DFT results

According to r2SCAN, TaZnAl [Amm2] has a mean Bader charge (Ta) of 0.36 e and a mean Bader charge (Zn) of -0.92 e.
At the r2SCAN level, SrCdH2O2F2 [#6] shows a lowest optical phonon at the zone centre (negative if imaginary) of 65.56 cm⁻¹, a mean electronic relative permittivity of 2.549 and a long-wavelength refractive index (mean over directions) of 1.596.
At the r2SCAN level, Mo2IrB2 [#127] shows a states at Fermi level with spin-orbit coupling of 0.38 per eV per atom.
According to r2SCAN, Ta3O2 [#39] has an interband ε2 (0.5 eV) of 14, an interband ε2 (0.75 eV) of 10, an interband ε2 (1 eV) of 12, an interband ε2 (1.25 eV) of 15, an interband ε2 (1.5 eV) of 19 and an interband ε2 (2 eV) of 23.
At the r2SCAN level, Rh2InSn2 [Pmmn] shows a states at the Fermi level per eV per atom of its element (Rh 4d) of 0.53, a states at the Fermi level per eV per atom of its element (In 5s) of 0.058, a states at the Fermi level per eV per atom of its element (In 5p) of 0.22, a states at the Fermi level per eV per atom of its element (Sn 5s) of 0.071 and a states at the Fermi level per eV per atom of its element (Sn 5p) of 0.27.
At the r2SCAN level, ZrRh2 [#12] shows a mean interband ε2 from 800 to 2500 nm of 40.
According to r2SCAN, ZrCuIn [F-43m] has an absorption of a small sphere in water (400 to 700 nm) of 11 μm²/μm³ and an absorption of a small sphere in water (700 to 1350 nm) of 4.1 μm²/μm³.
According to r2SCAN+rVV10, LaPSe4 [#11] has a calculated layer band gap of 1.87 eV.
At the r2SCAN level, Rb3NaBe2H8 [#164] shows a bulk over shear modulus of 1.48, a longitudinal sound speed of 4.09 km/s, a transverse sound speed of 2.44 km/s, a mean sound speed of 2.70 km/s, a Debye temperature of 325 K and a minimum lattice thermal conductivity of 0.82 W/(m K).
According to HSE06, AgSeO4 [P-1] has a sizes of the largest moments within atomic spheres (Ag) of 0.54 μB and a sizes of the largest moments within atomic spheres (O) of 0.11 μB.
According to PET-OMat-S (machine-learned potential), KNa2As [#225] has a lowest optical phonon at the zone centre (negative if imaginary) of 87.55 cm⁻¹.
According to r2SCAN, BaPbP2O7 [Pnma] has a calculated least direct gap of 5.18 eV and a calculated band gap with spin-orbit coupling of 4.56 eV.
According to r2SCAN+rVV10, Eu2YbAsCl3 [P4/mmm] has a net moment of 2.00 μB per atom.
According to r2SCAN, Ag2TcF7 [#15] has an energy above hull of 9 meV/atom, a cohesive energy of 3.70 eV/atom and a density of 5.36 g/cm³.
In the lab, unstrained AlN (P63mc) shows a band gap of 6.19 eV (7 K). According to GLLB-SC, wurtzite AlN [P63mc] (+1.12% shear strain between [11-20] and [1-100]) has a calculated band gap of 6.54 eV.
According to r2SCAN, YbMo6Se8 [R-3] has a mean Bader charge (Yb) of 1.67 e, a mean Bader charge (Mo) of 0.83 e and a mean Bader charge (Se) of -0.83 e.
According to r2SCAN, YNi4Cu [#65] has an elastic constant (C44) of 61.6 GPa, an elastic constant (C55) of 81.2 GPa and an elastic constant (C66) of 62.9 GPa.
At the r2SCAN+rVV10 level, Ba2SrSnO [#74] shows an electrons per atom (filled shells, Ba 5p) of 5.9, a band centre from the Fermi level (filled shells, Ba 5p) of -14.01 eV, an electrons per atom (filled shells, Sn 5s) of 1.7, a band centre from the Fermi level (filled shells, Sn 5s) of -6.59 eV, an electrons per atom (filled shells, Sn 5p) of 4.3 and a band centre from the Fermi level (filled shells, Sn 5p) of -1.24 eV.
According to r2SCAN+rVV10, SrUP2S8 [#135] (300 K) has a median free path (heat carriers) of 64 nm, a median speed (heat carriers) of 2.0 km/s and a median lifetime (heat carriers) of 31 ps.
According to r2SCAN, Li5Ir6Al [#71] (cell parameters taken from Mg5Ir6Al) has a mean distance to the nearest neighbour of 2.571 Å and a mean distance from the Li site to its first shell of neighbours of 2.788 Å.
At the r2SCAN level, Rb4KCu3F12 [#139] shows an electrons per atom (filled shells, Rb 4p) of 6.0, a band centre from the valence band top (filled shells, Rb 4p) of -8.59 eV, an electrons per atom (filled shells, K 3p) of 5.9, a band centre from the valence band top (filled shells, K 3p) of -11.00 eV, an electrons per atom (filled shells, Cu 3d) of 9.0 and a band centre from the valence band top (filled shells, Cu 3d) of -2.61 eV.
At the r2SCAN level, Na3HfV2Se6 [#12] shows a distance to the next valence band of its spin of 0.00 eV.
At the HSE06 level, NiGe [P4/nmm] shows a lowest optical phonon at the zone centre (negative if imaginary) of 126.5 cm⁻¹.
According to r2SCAN, ZrMoZn [#166] has a states at the Fermi level per eV per atom of its element (Zr 4d) of 0.84, a states at the Fermi level per eV per atom of its element (Mo 4d) of 0.77 and a states at the Fermi level per eV per atom of its element (Zn 3d) of 0.020.
At the r2SCAN+rVV10 level, Fm-3m Al(111) on R-3m MgB9N(0001) shows a shortest distance across of 2.33 Å and an interface dipole of 0.215 eV.
In experiments on SiS2 (Ibam), the density is 2020 kg/m³ (298 K). According to r2SCAN, HP2-SiS2 has a lattice constant a of 7.379 Å, a lattice constant b of 7.517 Å, a lattice constant c of 15.05 Å, a density of 2.249 g/cm³, a mean distance to the nearest neighbour of 2.136 Å and a β of the conventional cell of 102.0 °.
At the r2SCAN level, ScMgNb [#129] (remark: metallic, and in good metals electrons carry most of the heat) shows a bulk over shear modulus of 1.88, a longitudinal sound speed of 5.20 km/s, a transverse sound speed of 2.90 km/s, a mean sound speed of 3.23 km/s, a Debye temperature of 345 K and a minimum lattice thermal conductivity of 0.79 W/(m K).
At the r2SCAN level, CaY2Zn3 [P4/mmm] shows a mean Bader charge (Ca) of 1.30 e, a mean Bader charge (Y) of 1.48 e and a mean Bader charge (Zn) of -1.42 e.
According to r2SCAN, Na2DyWO4(PO4) [#73] has a field gradient Vzz (P) of 1.40 ×10²¹ V/m² and a field gradient's asymmetry (P) of 0.13.
At the r2SCAN level, the CuIn(100) surface [#87] (14.1-Å-thick slab) shows a mean distance to the nearest neighbour of 2.585 Å, a distance between the film's outermost nuclei of 12.68 Å and a shortest distance between two atoms of 2.450 Å.
According to r2SCAN, Ba2Ru3O10 [#12] has an elastic constant (C11) of 66.3 GPa, an elastic constant (C12) of 33.1 GPa, an elastic constant (C13) of 48.2 GPa, an elastic constant (C22) of 88.0 GPa, an elastic constant (C23) of 84.2 GPa and an elastic constant (C33) of 206 GPa.
At the PBEsol level, NbRuCu [#107] shows an energy of formation of -0.08 eV per atom.